Calculated properties

With r2SCAN+rVV10, we obtain for Ca(001) on MgO(001) (rock salt structure) (remark: this method failed its lab check) a work of separation of 0.36 J/m^2, a metal–substrate work of adhesion Wa (not exceeding 2σ_metal) of 0.36 J/m^2 and a Young–Dupré contact angle of 110 °.
Calculations on monoclinic Li₂LaYSe₄ in P2/m with DFT (PBEsol) yield a calculated Eg^dir of 1.451 eV.
Calculations on hexagonal Ag₃Sn in P6₃/mmc with DFT (r2SCAN) yield a vF (rms) of 10.44 10⁵ m/s, an intraband plasma frequency for a-axis polarisation of 6.11 eV, an ωp,b of 6.11 eV and a plasma frequency ωp along c of 6.51 eV.
Calculations on orthorhombic ordered YbGe₀.₇₅Si₀.₂₅ in Pmm2 with DFT (r2SCAN) yield an ε″ (interband, 0.5 eV) of 46, an ε″ (interband, 0.75 eV) of 31, an ε″ (interband, 1 eV) of 20, an ε″ (interband, 1.25 eV) of 13, an ε″ (interband, 1.5 eV) of 10 and an ε″ (interband, 2 eV) of 9.3.
Calculations on Mg2Y3Sn in P-3m1 with hybrid DFT (HSE06) (remark: doubtful: it includes the strain energy of another functional's geometry) yield a formation energy per atom of -0.42 eV atom⁻¹.
With DFT (r2SCAN), we obtain for tetragonal SrNiGeSi₂ in I4mm a Drude plasma energy ħΩ_p of 4.60 eV, a root-mean-square Fermi velocity of 6.70 ×10⁵ m/s, a bulk resistivity × electron mean free path of 16.5 ×10⁻¹⁶ Ω m², a minimum unscreened plasma frequency of 3.54 eV, a largest principal value of ωp of 5.04 eV and a resistivity scaling figure of merit ρλ for the best axis of 14.3 ×10⁻¹⁶ Ω m².
With DFT (r2SCAN), we obtain for Hf4Al11Si in Pmmm a silicon electric field gradient (Vzz) of 3.80 ×10²¹ V/m² and an electric field gradient asymmetry η at the silicon nucleus of 0.01.
Calculations on the 119Sn Mössbauer spectrum of tetragonal Sr₂AuSn in P4/mmm with DFT (r2SCAN) yield an isomeric shift of Sn referred to CaSnO₃ or SnO₂ of 2.16 mm/s, a Sn quadrupole splitting of -1.58 mm/s, a tin electric field gradient (Vzz) of 19.1 ×10²¹ V/m² and an electric field gradient asymmetry η at the tin nucleus of 0.00.
Calculations on a tetragonal MgSiAs₂ (001)/cubic BeTe (100) stack, coincidence cell 2 with r2SCAN+rVV10 with HSE06 band edges (remark: not checked against measurements) yield a valence band offset ΔEv (positive if lower in the substrate) of -0.40 eV and a conduction band offset ΔEc (positive if lower in the substrate) of -1.02 eV.
Calculations on monoclinic PtPdSe₃S in Cm with PBEsol+DMFT (remark: doubtful: the cells may differ in a second way, such as a distortion that only some of them made, so their differences needn't come from the stated change) yield a calculated energy gap of 0.00 eV.
With r2SCAN+rVV10, we obtain for orthorhombic Cu₂GeTe₃ (101) deposited on cubic ZnS (111)A a shortest interatomic distance across the interface of 2.20 Å and an interface dipole potential step ΔV of -0.695 eV.
Experiment gives C8H8ClNO6 (P-1) at ambient pressure a volume of 10.37 Å³/atom (223 K, diffraction). Calculations on triclinic C₈H₈ClNO₆ in P-1 (pressure: 4 GPa) with r2SCAN+D3(BJ) yield an average volume per atom of 8.4 Å^3/atom.
Calculations on tetragonal Cu₅In₂Ga₃S₁₀ in I-4 with DFT (r2SCAN) yield a density of 4.56 g/cc, a decomposition energy (negative if stable) of 4 meV per atom and an atomization energy per atom of 3.80 eV atom⁻¹.
Calculations on Eu-123 (Ba₂EuCu₃O₇) with DFT (r2SCAN) yield a bulk modulus B of 124 GPa.
With GW (G0W0@r2SCAN), we obtain for PbF4 in I4/mmm a calculated energy gap of 5.00 eV.
With r2SCAN+rVV10, we obtain for monoclinic HgCdRe₂O₈ in C2/m a DOS effective mass m*_DOS (holes) of 11 m_0, an effective density of states in the valence band at 300 K of 9.1e+20 per cm³ and a valence-band separation Ev1 − Ev2 of 1.28 eV.
With DFT (r2SCAN), we obtain for orthorhombic Zr₃Co₃Ga in Cmcm a gallium electric field gradient (Vzz) of 10.6 ×10²¹ V/m², an electric field gradient asymmetry η at the gallium nucleus of 0.50, a size of the Ga NMR quadrupolar coupling CQ of 43.7 MHz and a highest zero-field quadrupole resonance frequency of the Ga nuclei of 22.7 MHz.
With r2SCAN+rVV10, we obtain for ZrO₂-Bi₂O₃-TeO₂ glass (molar ratio 48.2:20.5:31.3) (remark: a learned potential made the glass) a harmonic lattice specific heat CV at 100 K of 0.156 J/(g K), a harmonic lattice specific heat CV at 150 K of 0.220 J/(g K), a harmonic lattice specific heat CV at 200 K of 0.269 J/(g K), a harmonic lattice specific heat CV at 250 K of 0.304 J/(g K), a harmonic lattice specific heat CV at 300 K of 0.329 J/(g K) and a harmonic lattice specific heat CV at 400 K of 0.360 J/(g K).
Calculations on hexagonal SrHSCl in P6₃mc with DFT (r2SCAN) (remark: without LO-TO splitting) yield a highest Γ-point phonon frequency of 2727 1/cm.
Calculations on BaCaP4O12 in P21/c with DFT (r2SCAN) yield a stiffness coefficient c11 of 94.4 GPa, a stiffness coefficient c12 of 17.4 GPa, a stiffness coefficient c13 of 23.4 GPa, a stiffness coefficient c22 of 61.9 GPa, a stiffness coefficient c23 of 36.6 GPa and a stiffness coefficient c33 of 70.9 GPa.
Calculations on tetragonal Zr₂RuPt₃Si₄ in P-4m2 with r2SCAN+rVV10 (remark: doubtful: it includes the strain energy of another functional's geometry) yield a formation energy per atom of -0.99 eV atom⁻¹.
With DFT (PBEsol), we obtain for a neutral B interstitial (Bᵢ) in triclinic Ca₄Cu in P-1 (copper-rich, 30 atoms/cell) a formation energy of 0.88 eV.
With DFT (r2SCAN), we obtain for the amorphous Al₂O₃/crystalline Pd₃Mo interface (remark: a learned potential made the glass) a Φm of the separated electrode of 4.736 eV and an unrelaxed work of separation of 1.478 J/m^2.
Calculations on Ra3Ta2VO9 in P-3m1 with r2SCAN+U shifted to the HSE06 gap yield an ordinary refractive index at 589 nm of 2.39 and a nc(589 nm) of 2.42.